formula, space group, system, functional, remark, result, lab value
Lu₂O₂S, P-3m1, -, r2SCAN+rVV10, -, G 78 GPa; elastic modulus 198 GPa, -
Ba₂MgRuO₆, Fm-3m, -, DFT-r2SCAN, -, d ln M/d ln V 0.07; inverse volume compressibility 134 GPa, -
MgMnP₂O₇, P-1, -, r2SCAN+U, -, bulk/shear modulus ratio 2.05; longitudinal wave speed c_L 7.60 km s⁻¹; shear wave velocity 4.13 km s⁻¹; average speed of sound 4.61 km s⁻¹; T_Debye 617 K; minimum phonon thermal conductivity 1.8 W/(m·K), -
FeO, Fm-3m, -, PBE+D3, -, Fe spin magnetic moment m_s 3.29 μ_B, "ordered moment 4.03 μB (for Fe, for the composition Fe₀.₉₉O, at 8 K, by neutron diffraction, on a powder)"
CrB-type ScSi, -, "Sc_Si + Si_Sc antisite pair, charge: 0", DFT-r2SCAN, "ends as another defect, in which an exchanged atom lies far from the site that it was given", formation energy of a pair of neighbouring anti-site defects 4.83 eV, -
Zn₂Mn(PO₄)₂, P2₁/c, -, r2SCAN+U, -, Zn RMS displacement per axis at 298 K 0.101 Å; Mn RMS displacement per axis at 298 K 0.092 Å; P RMS displacement per axis at 298 K 0.081 Å; O RMS displacement per axis at 298 K 0.107 Å, -
Ce₄AmO₉, Imm2, -, r2SCAN+U, -, plasma energy ħω_p 0.38 eV; Fermi velocity v_F (rms) 0.36 ×10⁵ m/s; product of resistivity and mean free path 133 ×10⁻¹⁶ Ω m²; smallest intraband plasma frequency 0.19 eV; largest intraband plasma frequency 0.46 eV; ρλ along the most favorable axis 88.1 ×10⁻¹⁶ Ω m², -
"melt-quenched amorphous aluminum phosphorus boron oxide (P/(Al+P+B) = 0.28, B/(Al+P+B) = 0.12)", -, -, r2SCAN+rVV10, a learned potential made the glass, material density 2.689 g/cc; Young's modulus E 95.999 GPa; cation coordination number (mean) 4.167; average bond length 1.686 Å; formation energy per atom (E_form) -2.894 eV per atom, -
Ca4Bi6O13, Amm2, electrons, HSE06+SOC, -, "Seebeck coefficient (1e+18 cm⁻³ doping, 300 K) -540 μV K⁻¹; Seebeck coefficient (1e+19 cm⁻³ doping, 300 K) -341 μV K⁻¹; Seebeck coefficient (1e+20 cm⁻³ doping, 300 K) -142 μV K⁻¹; Seebeck coefficient (1e+21 cm⁻³ doping, 300 K) -21 μV K⁻¹", -
CaBe₂P₂, P-3m1, -, DFT-r2SCAN, -, D_calc 2.49 g/cc; ΔE vs. competing phases -121 meV/atom; atomization energy per atom 4.16 eV per atom, -
HfSiO4, I41/amd, interstitial Cl, r2SCAN with HSE06 band edges, -, unpaired electron number in the q = +4 state 1; unpaired electron number in the q = +3 state 0.00; unpaired electron number in the q = +1 state 0.00; unpaired electron number in the q = -1 state 0.00, -
CrFeP, Pnma, -, PBEsol+DMFT at 600 K with a fixed double counting, -, magnetic-ion PDOS normalized to the total DOS at the poorer DMFT gap edge (0 when the gap is absent or determined by a wide band) 0.00 %, -
Zr₂Ir, I4/mcm, -, DFT-r2SCAN, -, D_calc 10.19 g/cc; ΔE vs. competing phases 33 meV/atom; atomization energy per atom 6.90 eV per atom; D(E_F) 0.97 per eV per atom, -
Sc₂AgSe, Cmcm, -, DFT-r2SCAN, -, elastic stiffness C44 43.3 GPa; elastic stiffness C55 67.5 GPa; elastic stiffness C66 27.0 GPa, -
Y2GeO5, C2/c, "(10-1) surface, ending in O over O and Y", DFT-r2SCAN, -, filled surface-state level above E_v 0.27 eV; directionally averaged tensile surface stress 0.6 N/m, -
FeCoNi₂, Pmm2, +1.5% [001]/[100] shear strain, DFT-PBEsol, -, magnetic moment 1.36 μB/atom, -